{"compound": "Rh3Cr(111)", "space_group": "No. 221", "system": "8.6 Å film", "method": "r2SCAN+rVV10", "mean density of states in a window of roughly ±0.2 eV centred on EF [states/eV per atom]": 1.074, "spin polarization P close to the Fermi level [%]": 35.62, "maximum local spin moment [Bohr magnetons]": 3.442}
{"compound": "double perovskite NdSr2SbO6", "system": "at 300 K", "method": "DFT-r2SCAN", "wavenumber below which vibrational modes carry 50% of the heat current [1/cm]": 56, "wavenumber below which vibrational modes carry 90% of the heat current [1/cm]": 183}
{"compound": "Cd7ZnTe8", "space_group": "F-43m", "method": "GW (G0W0 from r2SCAN)", "quasiparticle weight at the valence band maximum": 0.77, "quasiparticle weight at the conduction band minimum": 0.80, "computed Eg (with SOC) [eV]": 1.54}
{"compound": "BiMgO5As", "space_group": "No. 2", "system": "free carriers (electrons)", "method": "r2SCAN + SOC", "thermoelectric power (TEP) at room temperature with doping of 1e+18 per cubic centimetre [μV/K]": -626, "thermoelectric power (TEP) at room temperature with doping of 1e+19 per cubic centimetre [μV/K]": -428, "thermoelectric power (TEP) at room temperature with doping of 1e+20 per cubic centimetre [μV/K]": -239, "thermoelectric power (TEP) at room temperature with doping of 1e+21 per cubic centimetre [μV/K]": -86}
{"compound": "FeSeO", "space_group": "No. 14", "method": "HSE06+BSE", "energy of the first bright exciton [eV]": 2.850, "index of refraction n at a wavelength of 589 nm accounting for electron-hole attraction": 3.360}
{"compound": "Fe(C3H6O)2(SCN)2", "space_group": "No. 2", "method": "r2SCAN+rVV10 shifted to the HSE06 gap", "static refractive index n(0)": 1.71, "high-frequency relative permittivity": 2.94, "optical constant n at 589 nm": 1.75, "Δn(λ → ∞)": 0.364, "Δn at 589 nm": 0.408, "Vd": 25}
{"compound": "BiSb3Te3S3", "space_group": "Cm", "system": "holes", "method": "r2SCAN + SOC", "remark": "The undoped crystal's own electrons and holes change the coefficient by 10 μV/K or more up to 10¹⁸ per cm³ at 300 K, up to 10¹⁹ at 600 K and up to 10¹⁹ at 900 K, and the second set's often at heavier doping and lower temperature too. Those values, of which some even have their sign reversed, hang on the gap, and on giving electrons and holes the same relaxation time. r2SCAN usually makes a gap too narrow. HSE06 gives these bands a gap of 0.27 eV", "thermoelectric power (TEP) at 900 K with doping of 1e+18 per cubic centimetre [μV/K]": -3, "thermoelectric power (TEP) at 900 K with doping of 1e+19 per cubic centimetre [μV/K]": 129, "thermoelectric power (TEP) at 900 K with doping of 1e+20 per cubic centimetre [μV/K]": 194, "thermoelectric power (TEP) at 900 K with doping of 1e+21 per cubic centimetre [μV/K]": 90}
{"compound": "Al2Se3", "space_group": "P3m1", "system": "at 600 K", "method": "r2SCAN+rVV10", "force from third-order IFCs as % of that from second-order IFCs at classical thermal displacements": 24, "four-phonon scattering as a percentage of all scattering of heat-carrying phonons": 12, "percent of lattice heat conduction due to interband phonon tunneling": 5}
{"compound": "Sc2O2BrCl", "space_group": "Pmm2", "method": "DFT-r2SCAN", "mh* (Fröhlich model) [m_e]": 3.0, "electron Fröhlich mass [m_e]": 3.0}
{"compound": "RhNi2P", "space_group": "No. 63", "method": "DFT-r2SCAN", "elastic tensor component C44 [GPa]": 57.3, "elastic tensor component C55 [GPa]": 97.5, "elastic tensor component C66 [GPa]": 103}
{"compound": "RuFeLa2As2O2", "space_group": "No. 115", "system": "Ru-99 Moessbauer spectrometry", "method": "DFT-r2SCAN", "chemical isomer shift of Ru relative to ruthenium metal [mm/s]": -0.46, "Ru quadrupolar asymmetry parameter ηQ": 0.00}
{"compound": "CuCsSe4", "space_group": "No. 19", "method": "r2SCAN+rVV10", "ratio of bulk to shear moduli (K/G)": 1.57, "longitudinal elastic wave velocity (vl) [km s⁻¹]": 2.67, "shear sound velocity [km s⁻¹]": 1.56, "average sound speed v_avg [km s⁻¹]": 1.73, "Debye temperature (ΘD) [K]": 169, "minimum lattice contribution to the thermal conductivity [W/mK]": 0.34}
{"compound": "C5H8FNO2", "space_group": "No. 19", "method": "r2SCAN+rVV10", "average Bader volume of C [Å³]": 7.1, "average Bader volume of H [Å³]": 4.7, "average Bader volume of O [Å³]": 16.7, "average Bader volume of N [Å³]": 10.8, "average Bader volume of F [Å³]": 15.1}
{"compound": "grumiplucite (Bi2HgS4)", "space_group": "C2/m", "method": "DFT-HSE06", "computed minimum direct energy gap [eV]": 1.70, "experiment": "band gap 1.41 eV (powder, diffuse reflectance)"}
{"compound": "Ga4ZnAu3La2", "space_group": "No. 115", "method": "DFT-r2SCAN", "imaginary part of the interband dielectric function at 3 eV": 10, "imaginary part of the interband dielectric function at 5 eV": 7.4}
{"compound": "MnCr2Ge", "space_group": "No. 129", "method": "DFT-r2SCAN", "V/N [Å3/atom]": 15.5}
{"compound": "PtZnY2O6", "space_group": "No. 14", "method": "DFT-r2SCAN", "electric field gradient Vzz at Y [×10²¹ V/m²]": -8.68, "Y quadrupolar asymmetry parameter ηQ": 0.48, "electric field gradient Vzz at Zn [×10²¹ V/m²]": -1.63, "Zn quadrupolar asymmetry parameter ηQ": 0.83, "Zn quadrupolar coupling constant CQ (absolute value) [MHz]": 4.81, "highest NQR transition frequency for Zn [MHz]": 1.31}
{"compound": "K4CdAs2", "space_group": "R-3m", "system": "on the lattice of K4CdP2", "method": "PBEsol+D3", "computed min. direct gap [eV]": 0.994}
{"compound": "paraelectric Ta2Bi2SrO9(001)", "space_group": "No. 139", "system": "top layer SrO, then 2 O, from the bulk band edges", "method": "DFT-r2SCAN", "CBM depth below vacuum [eV]": 1.46, "experiment": "Ta2Bi2SrO9 (Cmc21): surface electron affinity 3.4 eV (film, XPS)"}
{"compound": "NiPbNa2F8", "space_group": "No. 65", "method": "r2SCAN+U", "net magnetization [μB/atom]": 0.00}
{"compound": "ZrHf2Sr3As6", "space_group": "No. 12", "method": "DFT-r2SCAN", "formation energy [eV atom⁻¹]": -1.34}
{"compound": "CuCaBaGe2Si", "space_group": "No. 69", "method": "DFT-r2SCAN", "electric field gradient Vzz at Ge [×10²¹ V/m²]": 8.53, "Ge quadrupolar asymmetry parameter ηQ": 0.02, "Ge quadrupolar coupling constant CQ (absolute value) [MHz]": 40.4, "highest NQR transition frequency for Ge [MHz]": 6.74, "electric field gradient Vzz at Si [×10²¹ V/m²]": -2.55, "Si quadrupolar asymmetry parameter ηQ": 0.74}
{"compound": "ordered Ba0.5Sr0.5CuP", "space_group": "No. 164", "method": "DFT-r2SCAN", "ratio of bulk to shear moduli (K/G)": 1.50, "longitudinal elastic wave velocity (vl) [km s⁻¹]": 4.96, "shear sound velocity [km s⁻¹]": 2.95, "average sound speed v_avg [km s⁻¹]": 3.26, "Debye temperature (ΘD) [K]": 347, "minimum lattice contribution to the thermal conductivity [W/mK]": 0.77}
{"compound": "InRa2O3Br", "space_group": "No. 129", "method": "DFT-r2SCAN", "average electron effective mass [m_e]": 0.32}
{"compound": "Ag10Si3S11", "space_group": "No. 2", "system": "silver self-interstitial (Ag_i)", "method": "r2SCAN with HSE06 band edges", "donor level (+1/0) above Ev [eV]": 1.99, "donor level (+1/0) below Ec [eV]": 0.02}
{"compound": "γ-TeO2", "space_group": "P212121", "system": "interstitial Te", "method": "r2SCAN with HSE06 band edges", "transition level (+4/+2) above Ev [eV]": 1.61, "transition level (+4/+2) below Ec [eV]": 2.64, "transition level (+2/0) above Ev [eV]": 2.40, "transition level (+2/0) below Ec [eV]": 1.85, "transition level (0/-2) above Ev [eV]": 3.03, "transition level (0/-2) below Ec [eV]": 1.22}
{"compound": "C6H3Cl3", "space_group": "No. 15", "method": "r2SCAN+D3(BJ)", "V/N [Å3/atom]": 14.5}
{"compound": "Al2CuNiCo", "space_group": "No. 156", "method": "PET-OMat-S (machine-learned potential)", "VRH shear modulus G [GPa]": 54.87, "Hill Young's modulus EH [GPa]": 145.1, "second-order elastic constant C11 [GPa]": 218.2, "second-order elastic constant C12 [GPa]": 110.7, "second-order elastic constant C13 [GPa]": 75.27, "second-order elastic constant C33 [GPa]": 265.2}
{"compound": "hexagonal MoSe2 (0001) on a hexagonal perovskite Ba5Nb4O15 (0001) substrate", "method": "r2SCAN+rVV10 with HSE06 band edges", "valence band offset of MoSe2 with respect to Ba5Nb4O15 [eV]": 0.866, "conduction band offset of MoSe2 with respect to Ba5Nb4O15 [eV]": -1.83}
{"compound": "AsSF", "space_group": "P21/m", "system": "F vacancy, in the growth that favours it most", "method": "r2SCAN+rVV10 with HSE06 band edges", "remark": "further charges may be stable", "E_form (EF at midgap) [eV]": 0.85}
{"compound": "ordered Ag2In0.5Ga0.5", "space_group": "No. 63", "method": "DFT-r2SCAN", "dNN(Ga–Ga) [Å]": 2.67, "dNN(Ag–Ag) [Å]": 2.79, "shortest In–Ga distance [Å]": 2.87}
{"compound": "glassy Sb15Se54S31", "method": "r2SCAN+rVV10", "remark": "a learned potential made the glass; this method failed its lab check; its conductivities tend to be low", "κAF at room temperature [W/mK]": 0.139, "thermal diffusivity κ/(ρc) at room temperature [mm²/s]": 0.104}